Computed values

With HSE06, we obtain for NiPdSb [F-43m] (remark: doubtful: it includes the strain energy of another functional's geometry) an E_f of -0.3 eV atom⁻¹. With r2SCAN, we obtain for Ir3Cr2Ti [P4/mmm] an E_f of -0.5 eV atom⁻¹. With r2SCAN+U, we obtain for LaCu3Mn4O12 [Im-3] an E_f of -1.9 eV atom⁻¹. Calculations on AuNiNbTi [P4mm] with r2SCAN yield an E_f of -0.3 eV atom⁻¹. Calculations on Ga3AsSb2 [F222] with WC (remark: doubtful: it includes the strain energy of another functional's geometry) yield an E_f of 0.0 eV atom⁻¹. Calculations on Mn2Hf [P63/mmc] with r2SCAN yield an E_f of -0.2 eV atom⁻¹. In experiments on it, the formation enthalpy is -60.9 kJ/mol, or -0.2104 eV/atom (powder, high-temperature direct synthesis calorimetry). Calculations on Ga2Cu4La3 [C2/m] with r2SCAN yield an E_f of -0.4 eV atom⁻¹. Calculations on Nb2Fe2Pb3BaO12 [Aem2] with r2SCAN+U yield an E_f of -2.3 eV atom⁻¹. With r2SCAN, we obtain for AlGaIn2SbP3 [P1] an E_f of -0.4 eV atom⁻¹. Calculations on Dy2Eu3Si3 [Fmm2] with r2SCAN yield an E_f of -0.6 eV atom⁻¹. With r2SCAN+rVV10, we obtain for RhCa4 [Cmce] an E_f of -0.2 eV atom⁻¹. With r2SCAN, we obtain for Al2CuRu3 [P3m1] an E_f of -0.1 eV atom⁻¹. Calculations on zinc aluminate spinel with PBE yield an E_f of -2.6 eV atom⁻¹. Experimentally, it has a formation enthalpy of -2067 kJ/mol (cubic). With r2SCAN+U+rVV10, we obtain for gamma-iron oxyhydroxide [Cmc21] an E_f of -1.5 eV atom⁻¹. In the lab, it shows a formation enthalpy of -549.6 kJ/mol (at 298 K, by acid-solution calorimetry). With HSE06, we obtain for Ni3PdFeMn3 [P4mm] (remark: doubtful: it includes the strain energy of another functional's geometry) an E_f of -0.3 eV atom⁻¹. Calculations on FeSeO [P21/c] with SOGGA yield an E_f of -0.6 eV atom⁻¹.